When tetragonal Cu2NbGe (copper niobium germanide) (P4/mmm) is calculated with r2SCAN meta-GGA, the absorption cross section per unit volume of a small sphere in water from 400 to 700 nm is 10 μm²/μm³ and the absorption cross section per unit volume of a small sphere in water from 700 to 1350 nm is 6.3 μm²/μm³.
When V(Zn) migration in tetragonal Zn2TiO4 (zinc titanium oxide) (P4_322) (ion charge: 2, path: the easiest that leads in all three directions) is calculated with r2SCAN on a learned potential's paths, the energy barrier for 3D migration is 1.72 eV.
We ran r2SCAN meta-GGA on rhombohedral Ag8SF6 (R-3) and found that its elastic constant C15 is -3.3 GPa.
When CrGe (P213) is calculated with r2SCAN+DMFT at 600 K with a fixed double counting, paramagnetic, the PM-state E_gap (DMFT) is 0.0 eV, the DMFT instantaneous local magnetic moment is 2.52 Bohr magnetons and the local magnetic moment at long times in dynamical mean-field theory is 1.48 Bohr magnetons.
When monoclinic AgHg2InS4 (silver mercury indium sulfide) (Cm) is calculated with r2SCAN meta-GGA, the unit cell dimension a is 15.22 Å, the b-axis lattice constant is 4.149 Å, the length of lattice vector c is 7.211 Å, the density is 6.148 g/cm^3, the average nearest-neighbour interatomic distance is 2.495 Å and the β (conventional cell) is 116.9 deg.
We ran HSE06 hybrid DFT on tetragonal La2SnTe (lanthanum tin telluride) (I4_1/amd) and found that its formation enthalpy is -1.42 eV/atom.
We ran mBEEF on triclinic ordered Hf0.5Ti0.5Cr3C2N2 (P-1) (remark: doubtful: it includes the strain energy of another functional's geometry) and found that its formation energy referenced to the C2/m phases of HfCr3C2N2 and TiCr3C2N2 is 5.368 meV/atom.
We ran r2SCAN meta-GGA on cubic ordered Sr0.5Ca0.5Al2 (F-43m) and found that its CIE L* is 79, its CIE a* is 8, its b* is -6 and its chroma C* is 10.
We ran r2SCAN meta-GGA on monoclinic Cs10Ge4MoS16(1 1 -2) (Cm) and found that its surface energy per unit area is 0.12 J/m2.
When tetragonal Ag3AsS4 (I-42m) is calculated with r2SCAN meta-GGA (remark: has imaginary modes), the phonon cut-off frequency ν_max is 385 cm-1 and the highest zone-centre LO frequency is 381 cm-1.
When cubic intermetallic Zn3Ga (Pm-3m) is calculated with r2SCAN meta-GGA, the absorption cross section per unit volume of a small sphere in water from 400 to 700 nm is 5.0 μm²/μm³ and the absorption cross section per unit volume of a small sphere in water from 700 to 1350 nm is 0.54 μm²/μm³.
When rhombohedral Ba2BiBr (barium bismuth bromide) (R-3m) is calculated with PET-OMAD-S (machine-learned potential) (remark: without LO-TO splitting), the highest optical phonon frequency at Γ is 101 cm-1.
We ran PET-OMAD-S (machine-learned potential) on rock-salt CdS (Fm-3m) (+4.5% uniaxial deformation along [001]) (remark: without LO-TO splitting) and found that its highest optical phonon frequency at Γ is 169 cm-1. Measurements on CdS (F-43m) find a highest zone-centre phonon of 246 cm⁻¹ (film, 4.1 nm, 100 K, in situ resonant Raman).
We ran r2SCAN meta-GGA on orthorhombic Ca2NiRhSb2 (calcium nickel rhodium antimonide) (Ibam) and found that its density of states at the Fermi energy is 0.56 per eV per atom.
When SrAu2SiTe4 (I222) is calculated with HSE06 hybrid DFT, the computed energy band gap is 0.47 eV.
When hexagonal ZnBaOTe (P6_3mc) is calculated with r2SCAN+rVV10 shifted to the HSE06 gap, the real part of the refractive index at 589 nm with the electric field perpendicular to c is 2.68 and the n (E ∥ c, λ = 589 nm) is 2.27.